At the PET-MAD, harmonic, on a structure that the potential relaxed and DFT didn't level, the calcium magnesium germanide CaMgGe2 (Pnma) shows an upper-to-lower edge frequency ratio of the lowest phonon band gap (machine-learning potential, 1 if no gap) of 1.15, a zero-point energy from a machine-learned potential of 30.3 meV per atom and a vibrational entropy at 298 K by a learned potential of 136.8 J/(mol K). According to a learned potential, harmonic, on a structure that the potential relaxed and DFT didn't, chromium niobate (CrNbO4) (P-1) has an upper-to-lower edge frequency ratio of the lowest phonon band gap (machine-learning potential, 1 if no gap) of 1, a zero-point energy from a machine-learned potential of 75.4 meV per atom and a vibrational entropy at 298 K by a learned potential of 93.6 J/(mol K). According to a learned potential, harmonic, on a structure that the potential relaxed and DFT didn't, Be2Si2As3P (C2) has an upper-to-lower edge frequency ratio of the lowest phonon band gap (machine-learning potential, 1 if no gap) of 1.03, a zero-point energy from a machine-learned potential of 61.6 meV per atom and a vibrational entropy at 298 K by a learned potential of 164.0 J/(mol K). At the PET-MAD, harmonic, on a structure that the potential relaxed and DFT didn't level, GeTaWS7 (P2/m) shows an upper-to-lower edge frequency ratio of the lowest phonon band gap (machine-learning potential, 1 if no gap) of 1, a zero-point energy from a machine-learned potential of 45.6 meV per atom and a vibrational entropy at 298 K by a learned potential of 263 J/(mol K). At the PET-OMat, harmonic, on a structure that the potential relaxed and DFT didn't level, the La-Mn-Ni compound LaMnNi2 (R-3m) shows an upper-to-lower edge frequency ratio of the lowest phonon band gap (machine-learning potential, 1 if no gap) of 1.15, a zero-point energy from a machine-learned potential of 27.5 meV per atom and a vibrational entropy at 298 K by a learned potential of 147.2 J/(mol K). At the a learned potential, harmonic, on a structure that the potential relaxed and DFT didn't level, TlGaSe2 (I-4m2) shows an upper-to-lower edge frequency ratio of the lowest phonon band gap (machine-learning potential, 1 if no gap) of 1.22, a zero-point energy from a machine-learned potential of 22.7 meV per atom and a vibrational entropy at 298 K by a learned potential of 176.8 J/(mol K). At the a learned potential, harmonic, on a structure that the potential relaxed and DFT didn't level, the La-Lu-Pd compound La2Lu5Pd4 (I4/mmm) (element: La) shows an upper-to-lower edge frequency ratio of the lowest phonon band gap (machine-learning potential, 1 if no gap) of 1, a zero-point energy from a machine-learned potential of 15.6 meV per atom, a vibrational entropy at 298 K by a learned potential of 539 J/(mol K) and an average vibrational frequency of La from a machine-learning potential of 62 1/cm. According to PET-OMat, harmonic, on a structure that the potential relaxed and DFT didn't, AlZrMoS5 (R3m) has an upper-to-lower edge frequency ratio of the lowest phonon band gap (machine-learning potential, 1 if no gap) of 1, a zero-point energy from a machine-learned potential of 45.7 meV per atom and a vibrational entropy at 298 K by a learned potential of 201.6 J/(mol K). At the PET-MAD, harmonic, on a structure that the potential relaxed and DFT didn't level, the rhodium palladium silicide Rh2PdSi3 (Pnma) shows an upper-to-lower edge frequency ratio of the lowest phonon band gap (machine-learning potential, 1 if no gap) of 1.04, a zero-point energy from a machine-learned potential of 43.1 meV per atom and a vibrational entropy at 298 K by a learned potential of 158.4 J/(mol K). At the PET-MAD, harmonic, on a structure that the potential relaxed and DFT didn't level, La3Si3Sb (Cmcm) shows an upper-to-lower edge frequency ratio of the lowest phonon band gap (machine-learning potential, 1 if no gap) of 1.32, a zero-point energy from a machine-learned potential of 27.0 meV per atom and a vibrational entropy at 298 K by a learned potential of 264.6 J/(mol K). According to PET-MAD, harmonic, on a structure that the potential relaxed and DFT didn't, the ruthenium niobium oxide RuNb2O6 (Pbcn) has an upper-to-lower edge frequency ratio of the lowest phonon band gap (machine-learning potential, 1 if no gap) of 1.03, a zero-point energy from a machine-learned potential of 66.7 meV per atom and a vibrational entropy at 298 K by a learned potential of 163.8 J/(mol K). At the PET-MAD, harmonic, on a structure that the potential relaxed and DFT didn't level, the calcium palladium oxide Ca2Pd2O5 (P2_1/c) shows an upper-to-lower edge frequency ratio of the lowest phonon band gap (machine-learning potential, 1 if no gap) of 1.03, a zero-point energy from a machine-learned potential of 62.8 meV per atom and a vibrational entropy at 298 K by a learned potential of 172.8 J/(mol K). According to PET-MAD, harmonic, on a structure that the potential relaxed and DFT didn't, the gold gallium silicide Au2GaSi2 (P2_1/m) has an upper-to-lower edge frequency ratio of the lowest phonon band gap (machine-learning potential, 1 if no gap) of 1, a zero-point energy from a machine-learned potential of 35.9 meV per atom and a vibrational entropy at 298 K by a learned potential of 182.0 J/(mol K). At the PET-OMat, harmonic, on a structure that the potential relaxed and DFT didn't level, the iridium tungsten oxide Ir2WO7 (P2_1) shows an upper-to-lower edge frequency ratio of the lowest phonon band gap (machine-learning potential, 1 if no gap) of 1.03, a zero-point energy from a machine-learned potential of 74.3 meV per atom and a vibrational entropy at 298 K by a learned potential of 175 J/(mol K). At the a learned potential, harmonic, on a structure that the potential relaxed and DFT didn't level, Zn3MnS4 (I-42m) shows an upper-to-lower edge frequency ratio of the lowest phonon band gap (machine-learning potential, 1 if no gap) of 1.28, a zero-point energy from a machine-learned potential of 39.8 meV per atom and a vibrational entropy at 298 K by a learned potential of 235.2 J/(mol K). According to PET-MAD, harmonic, on a structure that the potential relaxed and DFT didn't, Zn4PF5 (P2) has an upper-to-lower edge frequency ratio of the lowest phonon band gap (machine-learning potential, 1 if no gap) of 1, a zero-point energy from a machine-learned potential of 44.4 meV per atom and a vibrational entropy at 298 K by a learned potential of 270 J/(mol K). According to PET-MAD, harmonic, on a structure that the potential relaxed and DFT didn't, the yttrium zinc selenide Y2Zn2Se5 (P-4m2) has an upper-to-lower edge frequency ratio of the lowest phonon band gap (machine-learning potential, 1 if no gap) of 1, a zero-point energy from a machine-learned potential of 27.3 meV per atom and a vibrational entropy at 298 K by a learned potential of 326.7 J/(mol K). At the a learned potential, harmonic, on a structure that the potential relaxed and DFT didn't level, NaMgBO3 (C2/c) shows an upper-to-lower edge frequency ratio of the lowest phonon band gap (machine-learning potential, 1 if no gap) of 1.12, a zero-point energy from a machine-learned potential of 90.1 meV per atom and a vibrational entropy at 298 K by a learned potential of 98.4 J/(mol K). According to PET-MAD, harmonic, on a structure that the potential relaxed and DFT didn't, the zinc platinum oxide Zn3PtO5 (Pmn2_1) has an upper-to-lower edge frequency ratio of the lowest phonon band gap (machine-learning potential, 1 if no gap) of 1.05, a zero-point energy from a machine-learned potential of 64.0 meV per atom and a vibrational entropy at 298 K by a learned potential of 182.7 J/(mol K). According to a learned potential, harmonic, on a structure that the potential relaxed and DFT didn't, VO (Pmmn) has an upper-to-lower edge frequency ratio of the lowest phonon band gap (machine-learning potential, 1 if no gap) of 1.29, a zero-point energy from a machine-learned potential of 61.1 meV per atom and a vibrational entropy at 298 K by a learned potential of 37.2 J/(mol K). In the lab, VO (Fm-3m) shows a standard entropy of 39 J/(mol K) (298 K, quoted from the tables of Robie). At the a learned potential, harmonic, on a structure that the potential relaxed and DFT didn't level, Tb2MgGeO6 (P2_1/c) (element: Ge) shows an upper-to-lower edge frequency ratio of the lowest phonon band gap (machine-learning potential, 1 if no gap) of 1.07, a zero-point energy from a machine-learned potential of 67.8 meV per atom, a vibrational entropy at 298 K by a learned potential of 184 J/(mol K), an average vibrational frequency of Ge from a machine-learning potential of 293 1/cm and a 1D u_rms (Ge, 298 K, ML potential) of 0.053 Å. According to PET-OMat, harmonic, on a structure that the potential relaxed and DFT didn't, the manganese nickel silicide Mn2Ni3Si3 (P2_1/m) has an upper-to-lower edge frequency ratio of the lowest phonon band gap (machine-learning potential, 1 if no gap) of 1, a zero-point energy from a machine-learned potential of 45.6 meV per atom and a vibrational entropy at 298 K by a learned potential of 196.0 J/(mol K). At the PET-MAD, harmonic, on a structure that the potential relaxed and DFT didn't level, CoGaAl (Cmcm) shows an upper-to-lower edge frequency ratio of the lowest phonon band gap (machine-learning potential, 1 if no gap) of 1, a zero-point energy from a machine-learned potential of 44.2 meV per atom and a vibrational entropy at 298 K by a learned potential of 78.0 J/(mol K). At the PET-OMat, harmonic, on a structure that the potential relaxed and DFT didn't level, the cobalt rhodium antimonide Co2RhSb3 (P6_3/mmc) shows an upper-to-lower edge frequency ratio of the lowest phonon band gap (machine-learning potential, 1 if no gap) of 1.12, a zero-point energy from a machine-learned potential of 27.1 meV per atom and a vibrational entropy at 298 K by a learned potential of 217.2 J/(mol K). At the a learned potential, harmonic, on a structure that the potential relaxed and DFT didn't level, SrCaAlGeO6 (F-43m) shows an upper-to-lower edge frequency ratio of the lowest phonon band gap (machine-learning potential, 1 if no gap) of 1.02, a zero-point energy from a machine-learned potential of 63.2 meV per atom and a vibrational entropy at 298 K by a learned potential of 197 J/(mol K). According to a learned potential, harmonic, on a structure that the potential relaxed and DFT didn't, the Pd-Au-Al compound Pd8Au2Al (C2/m) has an upper-to-lower edge frequency ratio of the lowest phonon band gap (machine-learning potential, 1 if no gap) of 1, a zero-point energy from a machine-learned potential of 27.4 meV per atom and a vibrational entropy at 298 K by a learned potential of 396 J/(mol K). According to PET-MAD, harmonic, on a structure that the potential relaxed and DFT didn't, Ge2WO5 (Cc) has an upper-to-lower edge frequency ratio of the lowest phonon band gap (machine-learning potential, 1 if no gap) of 1.04, a zero-point energy from a machine-learned potential of 62.9 meV per atom and a vibrational entropy at 298 K by a learned potential of 176.0 J/(mol K). According to PET-MAD, harmonic, on a structure that the potential relaxed and DFT didn't, ZrOSe (R-3m) has an upper-to-lower edge frequency ratio of the lowest phonon band gap (machine-learning potential, 1 if no gap) of 1, a zero-point energy from a machine-learned potential of 46.5 meV per atom and a vibrational entropy at 298 K by a learned potential of 78.0 J/(mol K). At the PET-MAD, harmonic, on a structure that the potential relaxed and DFT didn't level, the Ta-Bi compound Ta3Bi5 (Pmma) shows an upper-to-lower edge frequency ratio of the lowest phonon band gap (machine-learning potential, 1 if no gap) of 1, a zero-point energy from a machine-learned potential of 15.8 meV per atom and a vibrational entropy at 298 K by a learned potential of 403.2 J/(mol K). At the a learned potential, harmonic, on a structure that the potential relaxed and DFT didn't level, NaBeAsO4 (I-4) shows an upper-to-lower edge frequency ratio of the lowest phonon band gap (machine-learning potential, 1 if no gap) of 1.3, a zero-point energy from a machine-learned potential of 86.0 meV per atom and a vibrational entropy at 298 K by a learned potential of 116.9 J/(mol K). At the a learned potential, harmonic, on a structure that the potential relaxed and DFT didn't level, the yttrium chromium oxide Y2CrO6 (I-42m) shows an upper-to-lower edge frequency ratio of the lowest phonon band gap (machine-learning potential, 1 if no gap) of 1.5, a zero-point energy from a machine-learned potential of 69.5 meV per atom and a vibrational entropy at 298 K by a learned potential of 186.3 J/(mol K). At the PET-MAD, harmonic, on a structure that the potential relaxed and DFT didn't level, the tin molybdenum oxide Sn2MoO4 (P4_2/m) shows an upper-to-lower edge frequency ratio of the lowest phonon band gap (machine-learning potential, 1 if no gap) of 1.04, a zero-point energy from a machine-learned potential of 56.6 meV per atom and a vibrational entropy at 298 K by a learned potential of 165.9 J/(mol K).